First-principles data

ordered Hf₀.₂₅Zr₀.₇₅N in Pm3̄m by PBEsol => average linear CTE at room temperature 6.093 ×10⁻⁶ K⁻¹, heat-capacity-weighted average of the mode Grüneisen parameters at room temperature 1.784, heat capacity Cp at room temperature 40.06 J/(mol K), entropy (298.15 K) 39.32 J/(mol K)
NaLiS in F4̄3m by PET-OMAD-S (machine-learned potential) => average linear CTE at room temperature 33.30 ×10⁻⁶ K⁻¹, heat-capacity-weighted average of the mode Grüneisen parameters at room temperature 1.985, heat capacity Cp at room temperature 72.30 J/(mol K), entropy (298.15 K) 85.86 J/(mol K)
defect chalcopyrite CdIn₂Te₄ by PBEsol => average linear CTE at room temperature 9.509 ×10⁻⁶ K⁻¹, heat-capacity-weighted average of the mode Grüneisen parameters at room temperature 0.635, heat capacity Cp at room temperature 171.22 J/(mol K), entropy (298.15 K) 331.17 J/(mol K)
B1 ZnO by PBE => average linear CTE at room temperature 16.46 ×10⁻⁶ K⁻¹, heat-capacity-weighted average of the mode Grüneisen parameters at room temperature 2.309, heat capacity Cp at room temperature 45.20 J/(mol K), entropy (298.15 K) 50.78 J/(mol K); vs lab value: ZnO (Fm-3m): linear thermal expansion coefficient 15.9 10⁻⁶/K (nanostructure, 298 K, X-ray powder diffraction); ZnO (wurtzite, P63mc): Grüneisen parameter 0.801 (298 K, thermodynamic, from expansion, bulk modulus and heat capacity), standard entropy 43.9 J/(mol K); ZnO (zincite, P63mc): heat capacity 40.25 J/(mol K) (298 K)
ordered SrTe₀.₇₅Se₀.₂₅ in Pm3̄m by PBEsol => average linear CTE at room temperature 16.32 ×10⁻⁶ K⁻¹, heat-capacity-weighted average of the mode Grüneisen parameters at room temperature 1.568, heat capacity Cp at room temperature 49.98 J/(mol K), entropy (298.15 K) 90.36 J/(mol K)
rock-salt CaSe in Fm-3m by PBEsol => average linear CTE at room temperature 14.59 ×10⁻⁶ K⁻¹, heat-capacity-weighted average of the mode Grüneisen parameters at room temperature 1.464, heat capacity Cp at room temperature 48.48 J/(mol K), entropy (298.15 K) 69.68 J/(mol K); vs lab value: heat capacity 48.1 J/(mol K) (B1, 298.15 K), standard entropy 67 J/(mol K) (B1, 298.15 K)
ordered K₀.₂₅Na₀.₇₅F in Pm3̄m by PET-OMAD-S (machine-learned potential) => average linear CTE at room temperature 39.12 ×10⁻⁶ K⁻¹, heat-capacity-weighted average of the mode Grüneisen parameters at room temperature 1.870, heat capacity Cp at room temperature 49.48 J/(mol K), entropy (298.15 K) 62.84 J/(mol K)
ordered TaAs₀.₇₅P₀.₂₅ in C2 by PET-OMAD-S (machine-learned potential) => average linear CTE at room temperature 6.341 ×10⁻⁶ K⁻¹, heat-capacity-weighted average of the mode Grüneisen parameters at room temperature 1.535, heat capacity Cp at room temperature 46.10 J/(mol K), entropy (298.15 K) 59.08 J/(mol K)
rock-salt BaSe in Fm-3m by PET-OMAD-S (machine-learned potential) => average linear CTE at room temperature 15.09 ×10⁻⁶ K⁻¹, heat-capacity-weighted average of the mode Grüneisen parameters at room temperature 1.521, heat capacity Cp at room temperature 50.02 J/(mol K), entropy (298.15 K) 93.46 J/(mol K); vs lab value: standard entropy 91 J/(mol K) (cubic)
face-centered cubic Li by PBE => average linear CTE at room temperature 39.61 ×10⁻⁶ K⁻¹, heat-capacity-weighted average of the mode Grüneisen parameters at room temperature 0.868, heat capacity Cp at room temperature 23.64 J/(mol K), entropy (298.15 K) 26.59 J/(mol K); vs lab value: Li (Im-3m): linear thermal expansion coefficient 46 10⁻⁶/K (298 K), Grüneisen parameter 0.9 (298 K); Li (bcc, Im-3m): heat capacity 24.86 J/(mol K) (293 K), standard entropy 28 J/(mol K) (298 K)
B1 CsF by PBE => average linear CTE at room temperature 44.15 ×10⁻⁶ K⁻¹, heat-capacity-weighted average of the mode Grüneisen parameters at room temperature 1.942, heat capacity Cp at room temperature 52.62 J/(mol K), entropy (298.15 K) 97.10 J/(mol K); vs lab value: linear thermal expansion coefficient 32 10⁻⁶/K (295 K), Grüneisen parameter 1.49 (298.15 K, thermodynamic), heat capacity 51.1 J/(mol K) (298 K), standard entropy 92.8 J/(mol K) (298 K)
zinc-blende InP in F-43m by PBEsol => average linear CTE at room temperature 4.495 ×10⁻⁶ K⁻¹, heat-capacity-weighted average of the mode Grüneisen parameters at room temperature 0.609, heat capacity Cp at room temperature 45.32 J/(mol K), entropy (298.15 K) 64.54 J/(mol K); vs lab value: linear thermal expansion coefficient 4.6 10⁻⁶/K (300 K), Grüneisen parameter 0.6 (high-temperature value, thermal expansion), heat capacity 45.2 J/(mol K) (zincblende, 300 K, labelled c_v), standard entropy 59.8 J/(mol K) (298 K)
Mg₄Ag₄Bi₃Sb in P4̄3m by PBEsol => average linear CTE at room temperature 16.79 ×10⁻⁶ K⁻¹, heat-capacity-weighted average of the mode Grüneisen parameters at room temperature 1.829, heat capacity Cp at room temperature 299.8 J/(mol K), entropy (298.15 K) 509.4 J/(mol K)
TiRe in Pm-3m by PBEsol => average linear CTE at room temperature 6.256 ×10⁻⁶ K⁻¹, heat-capacity-weighted average of the mode Grüneisen parameters at room temperature 1.771, heat capacity Cp at room temperature 47.26 J/(mol K), entropy (298.15 K) 59.36 J/(mol K)
Al2BP3 in Imm2 by PET-OMAD-S (machine-learned potential) => average linear CTE at room temperature 3.406 ×10⁻⁶ K⁻¹, heat-capacity-weighted average of the mode Grüneisen parameters at room temperature 0.545, heat capacity Cp at room temperature 115.92 J/(mol K), entropy (298.15 K) 109.20 J/(mol K)
antifluorite K₂O in Fm3̄m by PET-OMAD-S (machine-learned potential) => average linear CTE at room temperature 39.24 ×10⁻⁶ K⁻¹, heat-capacity-weighted average of the mode Grüneisen parameters at room temperature 2.025, heat capacity Cp at room temperature 76.11 J/(mol K), entropy (298.15 K) 106.17 J/(mol K); vs lab value: heat capacity 77.4 J/(mol K) (298.15 K), standard entropy 96.3 J/(mol K) (298 K)